{"compound": "CsPaIrO6", "space_group": "Imma", "method": "r2SCAN", "mean Bader basin volume (Cs) [Å³]": 39.2, "mean Bader basin volume (Pa) [Å³]": 15.8, "mean Bader basin volume (Ir) [Å³]": 10.5, "mean Bader basin volume (O) [Å³]": 15.3}
{"compound": "Mg4Se3S", "space_group": "Pmn21", "system": "N substituting for Se (N_Se), 4b site (0.25, 0.33, 0.12)", "method": "HSE06", "transition level above valence band (0/-1) [eV]": 0.92, "transition level below conduction band (0/-1) [eV]": 2.94}
{"compound": "AgBr2Cl", "space_group": "Cm", "method": "r²SCAN+rVV10", "energy above hull [meV/atom]": 39, "cohesive energy [eV/atom]": 2.17, "density [g/cm³]": 4.76}
{"compound": "La6As3Se2S", "space_group": "C2/m", "method": "r²SCAN+rVV10", "permittivity at 633 nm (ε1)": 5.5, "permittivity at 633 nm (ε2)": 1.2}
{"compound": "Zr5Si4", "space_group": "P63/mcm", "method": "r2SCAN", "reflectance (450 nm) [%]": 47, "reflectance (550 nm) [%]": 52, "reflectance (633 nm) [%]": 51, "reflectance (650 nm) [%]": 51}
{"compound": "2H-MoSe2", "method": "r2SCAN", "formation energy [eV per atom]": -0.7, "measured": "formation enthalpy = -234.2 kJ/mol (powder, 298.15 K, fluorine-combustion calorimetry)"}
{"compound": "CsInI2", "space_group": "R-3m", "method": "PBEsol", "elastic Debye temperature [K]": 101.4}
{"compound": "K2SCl6", "space_group": "Fm-3m", "method": "r²SCAN+rVV10", "mean Bader charge (K) [e]": 0.88, "mean Bader charge (S) [e]": 0.91, "mean Bader charge (Cl) [e]": -0.45}
{"compound": "SrCaSn2O6", "space_group": "Pmn21", "system": "at 600 K", "method": "r2SCAN", "cubic forces at classical thermal displacements percent of harmonic": 21, "four phonon percent of heat carrying phonons scattering": 18, "tunnelling percent of conductivity": 29}
{"compound": "VMn3Se6", "space_group": "R-3", "method": "r2SCAN", "volume [Å³ per atom]": 21}
{"compound": "Sm2OSeF2", "space_group": "P63/m", "method": "r2SCAN", "mean phonon frequency (Sm) [cm-1]": 136, "mean phonon frequency (O) [cm-1]": 416, "mean phonon frequency (Se) [cm-1]": 142, "mean phonon frequency (F) [cm-1]": 284}
{"compound": "Li6Ir2Ge", "space_group": "R-3m", "method": "r2SCAN", "calculated band gap [eV]": 0.0}
{"compound": "Np2O3Cl4", "space_group": "P-1", "method": "r²SCAN+rVV10", "nearest neighbours (Np–O) [Å]": 2.00, "nearest neighbours (Np–Cl) [Å]": 2.72}
{"compound": "Co2Sn3", "space_group": "P-3m1", "method": "PBEsol+DMFT", "largest lasting moment of a d shell in the paramagnet [μB]": 0.121, "largest instantaneous moment of a d shell [μB]": 1.342, "mass enhancement of the quasiparticles": 1.325}
{"compound": "InAl3N2As2", "space_group": "P3m1", "method": "PET-MAD-S 1.6 (machine-learned potential)", "lowest optical phonon at the zone centre (negative if imaginary) [cm⁻¹]": 60.96}
{"compound": "KLi2P", "space_group": "Fm-3m", "method": "PBEsol", "lowest optical phonon at the zone centre (negative if imaginary) [cm⁻¹]": 165.0, "mean electronic relative permittivity": 6.714, "long-wavelength refractive index (mean over directions)": 2.591, "birefringence (extraordinary less ordinary index)": 0.000}
{"compound": "C12H25NO5", "space_group": "P1", "method": "r²SCAN + spin-orbit coupling", "valence spin splitting [meV]": 0.00, "conduction spin splitting [meV]": 0.00}
{"compound": "NbPd2Zn3", "space_group": "P4mm", "method": "MACE-MPA-0 (machine-learned potential)", "lowest optical phonon at the zone centre (negative if imaginary) [cm⁻¹]": 70.18}
{"compound": "Li3HoSb2", "space_group": "P-3m1", "system": "Mg substituting for Li (Mg_Li), Wyckoff position 2d (1/3, 2/3, 0.15)", "method": "HSE06", "remark": "4f levels left out", "transition level above valence band (+1/0) [eV]": 0.14, "transition level below conduction band (+1/0) [eV]": 0.00}
{"compound": "Be2Sn2P3As", "space_group": "C2", "method": "r2SCAN", "volume [Å³ per atom]": 20}
{"compound": "ScCuAuGa", "space_group": "F-43m", "method": "r2SCAN", "states at the Fermi level per eV per atom of its element (Sc 3d)": 0.66, "states at the Fermi level per eV per atom of its element (Cu 3d)": 0.099, "states at the Fermi level per eV per atom of its element (Au 5d)": 0.080, "states at the Fermi level per eV per atom of its element (Ga 4s)": 0.026, "states at the Fermi level per eV per atom of its element (Ga 4p)": 0.30}
{"compound": "Ba2Ti4O9F2", "space_group": "C2/m", "method": "r2SCAN", "electron density of states mass [m_e]": 5.8, "effective density of conduction states at 300 K [per cm³]": 3.5e+20, "distance to the next conduction band [eV]": 0.20, "hole mass [m_e]": 6.2, "hole density of states mass [m_e]": 12, "effective density of valence states at 300 K [per cm³]": 1.1e+21}
{"compound": "KTl", "space_group": "Cmce", "method": "r²SCAN shifted to the HSE06 gap", "calculated onset above band gap [eV]": 0.19, "onset of direct absorption at 10 per μm [eV]": 0.78, "direct absorption at 589 nm [per μm]": 64, "efficiency of an ideal solar cell 0.5 μm thick by direct absorption [%]": 8.3}
{"compound": "Ba4Sb2O", "space_group": "I4mm", "system": "at 300 kelvin", "method": "r²SCAN+rVV10", "frequency below which heat is carried in 100 nm grains (50%) [cm-1]": 43, "frequency below which heat is carried in 100 nm grains (90%) [cm-1]": 202}
{"compound": "hexagonal BN", "system": "pair made of C substituting for B and a N-on-B antisite defect (C_B–N_B)", "method": "PBE0", "remark": "some electrons of C_B–N_B(-2) may be the host's own", "transition level above valence band (-1/-2) [eV]": 5.24}
{"compound": "Li2MgHfO4", "space_group": "P-4m2", "method": "r²SCAN, harmonic", "lowest optical phonon at Γ (negative if imaginary) by r2SCAN [cm⁻¹]": 87, "highest phonon at Γ without the LO shift by r2SCAN [cm⁻¹]": 694, "lowest phonon among the waves that double the cell (negative if imaginary) by r2SCAN [cm⁻¹]": 61, "most imaginary phonon (negative, or 0 if there is none) by r2SCAN [cm⁻¹]": 0, "top of the phonon spectrum by r2SCAN [cm⁻¹]": 804, "mean phonon frequency by r2SCAN [cm⁻¹]": 365}
{"compound": "1T-VTe2", "method": "rev-vdW-DF2", "magnetic moment [μB per atom]": 0.3}
{"compound": "Pb5SnS6", "space_group": "C2/m", "method": "r²SCAN+rVV10 shifted to the HSE06 gap", "calculated onset above band gap [eV]": 0.10, "onset of direct absorption at 10 per μm [eV]": 1.73, "direct absorption at 589 nm [per μm]": 21, "efficiency of an ideal solar cell 0.5 μm thick by direct absorption [%]": 14.3}
{"compound": "C10H17N3O5S", "space_group": "P21", "method": "r²SCAN+rVV10", "calculated least direct gap [eV]": 2.62}
{"compound": "C8H6O6Pb", "space_group": "P-1", "method": "r²SCAN+rVV10", "electron mass (at 21° from the normal to the bc plane) [m_e]": 2.6, "electron mass (at 23° from [110]) [m_e]": 4.3, "electron mass (at 4° from c) [m_e]": 8.6}
{"compound": "CdCl2-type NiI2", "method": "r²SCAN+U+rVV10", "electron mass (in the ab plane) [m_e]": 1.4, "electron mass (along c) [m_e]": 24}
{"compound": "Sc3Sb2O2", "space_group": "C2/m", "method": "r2SCAN", "volume [Å³ per atom]": 19}